Simulation summary

cesium scandium molybdate (P3̄m1) | r²SCAN | magnitude of e²qQ/h at the Sc site 3.51 MHz | highest NQR transition frequency for Sc 0.753 MHz | main component V_zz of the EFG tensor at Mo 2.44 ×10²¹ V/m² | η_Q(Mo) 0.00 | magnitude of e²qQ/h at the Mo site 1.30 MHz | highest NQR transition frequency for Mo 0.389 MHz
Ni₃Cu (P6₃/mmc) | r²SCAN | shear modulus μ 82.7 GPa | Young's modulus 219 GPa | negative ratio of transverse to axial strain 0.32 | ρ_calc 9.27 g/cm3 | bulk modulus (K) 205 GPa | elastic anisotropy (universal index) 0.40
Ca₆Co₃FeO₁₂ (C2) | r2SCAN+U | formation enthalpy -2.44 eV atom⁻¹
AgS2 (Pa-3) | r²SCAN (remark: metallic, and in good metals electrons carry most of the heat) | Pugh's ductility index (B/G) 3.06 | longitudinal wave velocity 4.41 km s⁻¹ | S-wave velocity V_S 2.10 km s⁻¹ | average acoustic velocity 2.37 km s⁻¹ | Debye temperature θ_D 260 K | minimum lattice contribution to the thermal conductivity 0.65 W/m-K
orthorhombic gallium ferrite | r2SCAN+U | electron effective mass along the a axis 5.4 m₀ | effective mass of electrons along the crystallographic c axis 19 m₀ | electron effective mass along b 31 m₀
Ba2Eu2BiSbO (I4mm) | r2SCAN+rVV10 | m(Eu) 6.68 μB | m(Bi) -0.06 μB | m(Sb) -0.06 μB | m(O) -0.08 μB
LaCu₂ZnAl (I4̄m2) | r²SCAN | DOS at the Fermi level 0.82 per eV per atom
P4/mmm TiAl (101)/P6₃/mmc Hf (0001) stack | r2SCAN+rVV10 | work of separation 3.82 J/m2 | shortest interatomic distance across the interface 2.75 angstrom | ΔΦ (TiAl relative to Hf) -0.197 eV
P6/mmm YSi2(10-11) on Fdd2 Au2O3(010) | r2SCAN+rVV10 with HSE06 band edges (remark: this method failed a lab check: a barrier's change between two metals on one substrate) | Schottky barrier Φ_n 1.64 eV | Schottky barrier Φ_p 0.86 eV
trirutile cobalt antimonate | r2SCAN+U shifted to the HSE06 gap | long-wavelength limit of the optical refractive index n_∞ 2.02 | clamped-ion dielectric permittivity ε(∞) 4.09 | real part of the complex refractive index at 589 nm 2.08 | optical anisotropy Δn in the long-wavelength limit 0.093 | Δn(589 nm) 0.089 | absorption threshold for vertical transitions at α = 1 μm⁻¹ 3.12 eV
TaIrGe (P6̄m2), fixed HfIrGe cell | mBEEF | computed band gap 0.00 eV; vs experimental value: unstrained TaIrGe (cubic half-Heusler (LiAlSi-type), F-43m): band gap = 1.64 eV (ceramic, 300 K, UV-vis diffuse reflectance)
MoO3 (Pc) | r2SCAN+rVV10 shifted to the HSE06 gap | RI at 589 nm (vibration direction 4° from a) 2.30 | RI at 589 nm (close to the ab-plane normal) 2.62 | refractive index along the b axis at 589 nm 2.72; vs experimental value: MoO3 (Pnma): refractive index = 2.3
Cmc2₁ ZrGeTe₄ (010)/Fm3̄m Li₃Sb (110) stack | r2SCAN+rVV10 | work of separation 0.485 J/m2 | shortest interatomic distance across the interface 2.57 angstrom | interface dipole potential 0.0979 eV
RbGaSbH (P3m1) | r2SCAN+rVV10 | one-dimensional r.m.s. amplitude of vibration of rubidium atoms at 298 K 0.153 angstrom | one-dimensional r.m.s. amplitude of vibration of gallium atoms at 298 K 0.119 angstrom | one-dimensional r.m.s. amplitude of vibration of antimony atoms at 298 K 0.116 angstrom | one-dimensional r.m.s. amplitude of vibration of hydrogen atoms at 298 K 0.185 angstrom
SrPb₂SnTe₄ (P2/m) | r²SCAN (remark: doubtful) | hole conductivity effective mass (directional harmonic mean) 0.105 m₀
YRh₂Si (P6₃/mmc) | r²SCAN | shear modulus μ 78 GPa | Young's modulus 202 GPa
Sc₈P₃NS₄ (R3̄m) | r²SCAN | interband imaginary permittivity ε″ at 3 eV 6.7 | interband imaginary permittivity ε″ at 5 eV 7.8
Ti2GeSi (P21/m) | r²SCAN | resistivity–mean free path product along the worst axis 41.8 ×10⁻¹⁶ Ω m²
CuAu3Ga (P-1) | r²SCAN | per-atom electron population of the occupied Ga(4p) states 2.6 | centre of gravity of the occupied Ga 4p states with respect to the Fermi energy -4.37 eV
BaGe7P10 (P1) | r²SCAN | volume per atom 22.2 A^3/atom
La₄In₃Si (Pmm2) | r²SCAN | elastic stiffness C11 90.1 GPa | elastic stiffness C12 39.3 GPa | elastic stiffness C13 29.2 GPa | elastic stiffness C22 79.3 GPa | elastic stiffness C23 35.5 GPa | elastic stiffness C33 98.3 GPa
CdGa₄As₄Se (R3m), ε_[112̄0] = +2%, uniaxial | HSE06 | volume per atom 24.2 A^3/atom
FrTi₃F₉ (C2/m) | r2SCAN+U | DOS at the Fermi level 0.23 per eV per atom
Tl₂CdFeF₆ (Immm) | r2SCAN+U | unsigned on-site spin magnetic moment (Fe, w/ SOC) 3.48 μB
ZrVMo₁₄ (Cmmm) | r²SCAN | color coordinate L* 82 | a* 0.00 | CIELAB yellow-blue coordinate b* 2 | CIELAB chroma C* 2
AgCuIn2Te4 (I-4) | r2SCAN+rVV10 | one-dimensional r.m.s. amplitude of vibration of silver atoms at 298 K 0.165 angstrom | one-dimensional r.m.s. amplitude of vibration of copper atoms at 298 K 0.147 angstrom | one-dimensional r.m.s. amplitude of vibration of indium atoms at 298 K 0.129 angstrom | one-dimensional r.m.s. amplitude of vibration of tellurium atoms at 298 K 0.123 angstrom
PdPtBi₄ (P4/mmm) | r2SCAN+rVV10 | wavelength of the dip in reflectivity 610 nm | reflectivity at the bottom of the spectral dip 54 %
BaSr₅Au₆ (Cmmm) | r²SCAN | DOS(E_F) (with SOC) 0.64 per eV per atom
Pb2AsAt (R-3m) | r2SCAN+rVV10 | centre of gravity of the occupied As 4p states with respect to the Fermi energy -2.67 eV | per-atom electron population of the occupied At(6p) states 5.2 | centre of gravity of the occupied At 6p states with respect to the Fermi energy -3.06 eV
ZnPdPt₂O₆ (Cmmm) | r2SCAN+SOC (remark: The undoped crystal's own electrons and holes change the coefficient by 10 μV/K or more up to 10¹⁹ per cm³ at 900 K, and the second set's often at heavier doping and lower temperature too. Those values hang on the gap, and on giving electrons and holes the same relaxation time. r2SCAN usually makes a gap too narrow. HSE06 gives these bands a gap of 2.18 eV) | intrinsic S_aa(600 K) -731 μV K⁻¹ | intrinsic S_aa(900 K) -593 μV K⁻¹ | S_b (undoped, 600 K) -747 μV K⁻¹ | S_b (undoped, 900 K) -610 μV K⁻¹ | Seebeck coefficient S_c of the undoped material at 600 K 645 μV K⁻¹ | Seebeck coefficient S_c of the undoped material at 900 K 437 μV K⁻¹
Sr₂PdCu₄Ge₃ (P4̄m2) | r²SCAN | mean Bader atomic volume of strontium 17.8 Å^3 | mean Bader atomic volume of palladium 20.7 Å^3 | mean Bader atomic volume of copper 15.8 Å^3 | mean Bader atomic volume of germanium 21.3 Å^3
post-perovskite MgGeO3 (Cmcm), at 300 K | r²SCAN | median mean free path of heat carriers 5.2 nm | median group velocity of heat-carrying phonons 4.3 km s⁻¹ | median heat-carrier lifetime 1.1 ps